At the PBEsol level, ordered ZnS₀.₅Se₀.₅ (P-4m2) shows a volume of 20.8 Å3/atom.
According to PET-OMat-S (machine-learned potential), AgCu2Sb (P-6m2) has a softest optical mode frequency at q = 0 (negative if unstable) of 83.88 cm⁻¹.
According to r2SCAN, CsZn2(BO3)F2 (R32) has a volume of 17.5 Å3/atom.
According to PBE, Al2 In3 N6 Sc1 (Cm) has a volume of 13.9 Å3/atom.
According to PBE+D3(BJ), a sheet of TiSSe (P63mc) (1 layer) has a cleavage energy of 0.47 J/m².
According to r2SCAN, Gd1 In1 Pt1 (Pnma) has a highest magnetic moment on any atom of 7.08 μB, a Js of 1.27 T, a magnitude of the spin polarization at the Fermi level of 28 % and a lowest energy among non-FM spin configurations, referenced to FM of 3 meV per magnetic atom.
According to r2SCAN, Cl1 Cs1 Mo1 O3 (Pnma) has a calculated density of 3.78 g/cm³, an energy relative to the most stable decomposition products of 52 meV atom⁻¹ and a cohesive energy per atom of 4.77 eV atom⁻¹.
According to r²SCAN+U, Ni1 O4 Te1 (P2₁/c) has a calculated density of 6.29 g/cm³ and an energy relative to the most stable decomposition products of -55 meV atom⁻¹.
At the HSE06+D3 level, Br2 C1 Y2 (R-3m) shows a volume of 22.7 Å3/atom.
At the LDA level, Lu1 O4 Ta1 (I-4m2) (in the unit cell of ScTaO₄) shows an elastic constant C11 of 520.5 GPa, an elastic constant C12 of 140.9 GPa, an elastic constant C13 of 179.6 GPa, an elastic constant C33 of 237.4 GPa and an elastic constant C44 of -1.18 GPa.
At the HSE06 level, Al2 As3 B1 (P3m1) shows a computed bandgap of 1.12 eV.
According to r2SCAN, Be2C (Fm-3m) has a computed bandgap of 1.52 eV.
At the r2SCAN level, Co4 Mn2 Nb1 Si1 (P4/mmm) shows a calculated density of 8.00 g/cm³, a cohesive energy per atom of 4.87 eV atom⁻¹ and a DOS at EF of 0.257 per eV per atom.
According to PW91, C1 Gd1 (Fm-3m) has a maximum atom-resolved spin moment of 7.197 μB.
According to rigid-ion Morse (force field), Mg1 O3 Zn2 (I-4m2) ((100) in-plane biaxial strain of +1%) has a volume of 11.9 Å3/atom.
According to r2SCAN, AcIrS (P213) has a computed direct gap Eg^dir of 0.35 eV.
At the DD-r²SCANH with spin-orbit coupling level, Ac1 Pd1 S1 Se2 Y1 (Cmcm) shows an offset of the lowest direct gap above the band gap computed with DD-r²SCANH of 0.19 eV.
At the r2SCAN level, Be2 Ca1 Ni7 Sc2 (R-3m) shows a calculated density of 6.05 g/cm³, a cohesive energy per atom of 4.57 eV atom⁻¹ and a DOS at EF of 0.443 per eV per atom.
At the LDA level, CsCdI2Br (Pmmm) shows a volume of 35.8 Å3/atom.
At the rev-vdW-DF2 level, As2 Ge2 Te5 (P-3m1) ((0001) in-plane biaxial strain of +1.5%) shows an energy difference ΔE with respect to the unstrained lattice of 3.313 meV atom⁻¹ and a ⟨σ∥⟩ (tension positive) of 1.245 GPa.
At the r2SCAN level, C1 Mg6 Si1 Ti2 (P3m1) shows an E_f of -0.24 eV atom⁻¹.
In the lab, MnO2 (P42/mnm) shows a volume of 9.30 Å³/atom (diffraction). At the HSE06 level, beta-MnO2 (P42/mnm) shows a volume of 9.1 Å3/atom.
At the LDA level, a sheet of GaSb (two layers, turned 180°, Sb over Ga) shows a density of states within about 0.2 eV of the Fermi energy of 0.404 states/eV per atom and a bilayer binding energy of 0.326 J/m².
According to r2SCAN, K3 O12 Sc2 V3 (P2₁3) has a calculated density of 2.90 g/cm³, an energy relative to the most stable decomposition products of 65 meV atom⁻¹ and a cohesive energy per atom of 5.75 eV atom⁻¹.